O3-NaScO2 (space group R-3m); r2SCAN meta-GGA; calculated energy band gap: 4.55 eV
L12 ScAl3 (space group Pm-3m); DFT (PBEsol); calculated energy band gap: 0.00 eV
grumiplucite (Bi2HgS4) (space group C2/m); HSE06 with spin-orbit coupling; calculated energy band gap: 1.35 eV [measured: band gap = 1.41 eV (powder, diffuse reflectance)]
rock-salt calcium oxide (space group Fm-3m), at a pressure of 10 GPa; DFT (PBEsol); calculated energy band gap: 3.50 eV [measured: CaO (Fm-3m) at ambient pressure: band gap = 7.0 eV]